Q: What does r2SCAN+SOC give for free holes in Al2GeO (space group I-42d, No. 122) (remark: The undoped crystal's own electrons and holes change the coefficient by 10 μV/K or more up to 10²⁰ per cm³ at 300 K, up to 10²¹ at 600 K and up to 10²¹ at 900 K, and the second set's often at heavier doping and lower temperature too. Those values hang on the overlap, and on giving electrons and holes the same relaxation time. r2SCAN can close a real gap. HSE06 gives these bands no gap)?
A: The maximum PF/τ at room temperature is 3.1 ×10¹⁰ W/(m K² s), the maximum PF/τ at 600 K is 12 ×10¹⁰ W/(m K² s) and the maximum PF/τ at 900 K is 22 ×10¹⁰ W/(m K² s).

Q: What does r2SCAN+rVV10 give for the POBr3(1 1 0) surface (space group Pnma, No. 62)?
A: The specific surface energy is 0.14 J/m^2.

Q: What does r2SCAN give for PdSe2 (space group C2/c, No. 15)?
A: The average self-force constant of Pd is 158 N/m and the average self-force constant of Se is 129 N/m.

Q: What does r2SCAN give for Al2TiN3 (space group Cmmm, No. 65)?
A: The average volume per atom is 8.8 Å3/atom.

Q: What does r2SCAN+U give for CsMo(SO4)2 (space group P-3, No. 147)?
A: The electron band mass is 8.10 m_e.

Q: What does r2SCAN give for Ca2InSn3 (space group Cmmm, No. 65)?
A: The average volume per atom is 26.9 Å3/atom.

Task: estimate the LDA result for LaCd3Al2 (space group P6/mmm, No. 191).
Answer: formation enthalpy -0.20 eV/atom

Q: What does r2SCAN give for Sr12InGa6 (space group Im-3)?
A: The mass per unit volume is 3.72 g/cm^3.

Task: estimate the r2SCAN+D3(BJ) result for C18H10O2 (space group P21/c, No. 14).
Answer: mass per unit volume 1.460 g/cm^3, average nearest-neighbor distance 1.182 Å, cell length a 9.228 Å, lattice parameter b 5.794 Å, c-axis length 13.29 Å and conventional unit cell angle β 124.2 degrees

Q: What does r2SCAN give for Sc5Al (space group P4/mmm, No. 123)?
A: The principal EFG component Vzz at the Al site is -1.13 ×10²¹ V/m², the asymmetry parameter η of the Al EFG tensor is 0.00, the magnitude of CQ(Al) is 3.99 MHz and the frequency of the uppermost Al NQR line is 1.20 MHz.

Q: What does r2SCAN give for Sr2TiIrO6 (space group C2/m)?
A: The resistivity–mean free path product along the worst axis is 29.2 ×10⁻¹⁶ Ω m² and the transport spin polarisation is -100 %.

Q: What does r2SCAN+SOC give for electrons in Ag2CdSiSe3S (space group Cm)?
A: The maximum PF/τ at room temperature is 1.5 ×10¹⁰ W/(m K² s), the maximum PF/τ at 600 K is 4.2 ×10¹⁰ W/(m K² s) and the maximum PF/τ at 900 K is 7.6 ×10¹⁰ W/(m K² s).

Experimentally, RuSb2 (Pnnm) has a formation enthalpy of -50.4 kJ/mol, or -0.174 eV per atom (by direct synthesis calorimetry).
Task: estimate the LDA result for marcasite-type RuSb2 (space group Pnnm).
Answer: formation enthalpy -0.26 eV/atom

Task: estimate the r2SCAN+rVV10 shifted to the HSE06 gap result for BaCa2S3 (space group P-3m1, No. 164).
Answer: ordinary index no at 589 nm (E ⊥ c) 2.23 and refractive index n in the crystallographic c direction at λ = 589 nm 2.25

Task: estimate the r2SCAN result for La3NiAlS7 (space group P63, No. 173).
Answer: mn* parallel to the (001) plane 10 m_e and me*[001] 3.5 m_e

Task: estimate the r2SCAN result for NiNb3S6 (space group P6322, No. 182).
Answer: C11 215 GPa, C12 61.2 GPa, C13 35.5 GPa, C33 131 GPa and C44 51.3 GPa

Measurements on Bi2Se3 (trigonal, R-3m) find an electron mass of 0.15 m_e (density-of-states).
Q: What does r2SCAN+rVV10 give for Bi2Se3 (space group P-3m1, No. 164)?
A: The electron band mass is 0.19 m_e.

Task: estimate the r2SCAN+rVV10 shifted to the HSE06 gap result for GeO (space group I4/m, No. 87).
Answer: calculated blueshift of the absorption onset from the bandgap 0.29 eV, photon energy at which the direct absorption coefficient reaches 10 μm⁻¹ 3.45 eV, direct absorption coefficient at 589 nm 0.00 per μm and limiting efficiency of a 0.5-micrometre-thick solar cell based on the direct absorption spectrum 10.4 %

Task: estimate the PBEsol result for CaScNi2Ga2 (space group P-3m1, No. 164).
Answer: frequency of the lowest Γ-point optical mode (negative values denote imaginary frequencies) 95.45 1/cm

Task: estimate the HSE06+SOC result for free holes in tetragonal WO3 (space group P4/nmm, No. 129).
Answer: maximum PF/τ at room temperature 15 ×10¹⁰ W/(m K² s), maximum PF/τ at 600 K 30 ×10¹⁰ W/(m K² s) and maximum PF/τ at 900 K 47 ×10¹⁰ W/(m K² s)

Task: estimate the r2SCAN+U result for perovskite LuCrO3.
Answer: energy above the convex hull 0.0 meV atom⁻¹ and mass per unit volume 8.58 g/cm^3

Task: estimate the r2SCAN result for Zr5Ni3 (space group P4/mmm, No. 123).
Answer: mass per unit volume 7.285 g/cm^3, average nearest-neighbor distance 2.775 Å, cell length a 3.205 Å, c-axis length 14.03 Å and mean distance between the Zr site and its first-shell neighbors 3.045 Å

Q: What does r2SCAN give for Nb4Ga2CN (space group P-3m1, No. 164)?
A: The unscreened Drude plasma frequency ħω_p is 3.55 eV, the lowest bare plasma energy over all polarisations is 1.60 eV, the lowest volume plasmon energy Ep is 17.91 eV, the solar absorptance of an opaque sample is 45 %, the T_vis of a 10 nm film is 22 % and the hyperbolic bandwidth is 0.00 eV.

Task: estimate the r2SCAN result for Ti5Ru (space group P4/mmm, No. 123).
Answer: shear modulus G 61 GPa and E-modulus 159 GPa

Q: What does r2SCAN+rVV10 with HSE06 band edges give for a native barium interstitial in B1 BaTe (remark: further charges may be stable)?
A: The unpaired electron count at charge +2 is 0.00 and the unpaired electron count at charge +1 is 1.

Q: What does r2SCAN+U give for Ni2O(PO4) (space group Pnma, No. 62)?
A: The relative change in magnetic moment per unit volumetric strain, (dM/M)/(dV/V) is 0.64.

Q: What does r2SCAN+rVV10 shifted to the HSE06 gap give for YInSeS (space group R3m, No. 160)?
A: The calculated blueshift of the absorption onset from the bandgap is 1.20 eV, the photon energy at which the direct absorption coefficient reaches 10 μm⁻¹ is 2.64 eV, the direct absorption coefficient at 589 nm is 0.00 per μm and the limiting efficiency of a 0.5-micrometre-thick solar cell based on the direct absorption spectrum is 4.7 %.

Task: estimate the r2SCAN result for Ru2GaB (space group Cmcm) (remark: metallic, and in good metals electrons carry most of the heat).
Answer: ratio of bulk modulus to shear modulus 2.07, vl 6.61 km s⁻¹, transverse speed of sound 3.58 km s⁻¹, Debye velocity 4.00 km s⁻¹, ΘD 523 K and theoretical minimum κL 1.5 W/(m·K)

Task: estimate the r2SCAN result for Dy15AsO24 (space group P1, No. 1).
Answer: bulk modulus B0 134 GPa

Task: estimate the r2SCAN result for TiWCr (space group I4mm, No. 107).
Answer: average QTAIM charge of Ti 1.13 e, average QTAIM charge of W -0.91 e and average QTAIM charge of Cr -0.22 e

Task: estimate the r2SCAN result for the (01-15) surface of RbAuZn2 (space group R3m).
Answer: specific surface energy 0.55 J/m^2

Task: estimate the r2SCAN result for monoclinic double perovskite Sr2HoNbO6.
Answer: average self-force constant of Sr 106 N/m, average self-force constant of Ho 265 N/m, average self-force constant of Nb 436 N/m and average self-force constant of O 170 N/m